DFT results

HSE06 gives ZnCeRbTe3 (space group No. 63) a calculated least direct gap of 2.31 eV.
HSE06 predicts that ZnAg2F8 (space group No. 124) has a calculated least direct gap of 3.08 eV and a calculated band gap with spin-orbit coupling of 3.03 eV.
HSEsol predicts that CsScAsO4F (space group No. 33) has a calculated least direct gap of 6.46 eV, a density of 4.20 g/cm³ and an energy above competing phases of -41 meV/atom.
HSE06 predicts that monoclinic strontium monoaluminate has a calculated least direct gap of 6.04 eV. Experimentally, it has a band gap of 6.5 eV.
HSE06 gives Tl2CuNiCl6 (space group I4/mmm) a calculated least direct gap of 2.05 eV and a calculated band gap with spin-orbit coupling of 2.03 eV.
HSE06 predicts that BaCrO4 (barium chromate(VI)) (space group No. 88) has a calculated least direct gap of 4.13 eV and a calculated band gap with spin-orbit coupling of 4.07 eV. In experiments on BaCrO4 (Pnma), the band gap is 2.63 eV.
AM05 predicts that BSb (space group F-43m) has a calculated least direct gap of 2.76 eV.
HSE06 predicts that Al10Si2O19 (space group No. 6) has a calculated least direct gap of 5.81 eV.
HSE06 gives PaMnSeS2 (space group No. 11) a calculated least direct gap of 1.12 eV.
HSE06 predicts that NbFr2F6 (space group No. 12) has a calculated least direct gap of 2.34 eV.
HSE06 predicts that CdSr2BaO4 (space group No. 63) has a calculated least direct gap of 3.64 eV and a calculated band gap with spin-orbit coupling of 3.64 eV.
r²SCAN+rVV10 gives Cs2CeHg2S5 (space group P2/c) a calculated least direct gap of 1.22 eV and a calculated band gap with spin-orbit coupling of 1.12 eV.
HSE06 gives CdSb2 (space group No. 98) a calculated least direct gap of 0.74 eV.
HSE06 gives Pu2O2BrCl (space group No. 99) a calculated least direct gap of 2.63 eV.
r²SCAN+rVV10 predicts that CaZrI6 (space group C2/c) has a calculated least direct gap of 1.96 eV and a calculated band gap with spin-orbit coupling of 1.66 eV.
HSE06 gives Ag2SiS3 (space group No. 9) a calculated least direct gap of 2.56 eV and a calculated band gap with spin-orbit coupling of 2.48 eV.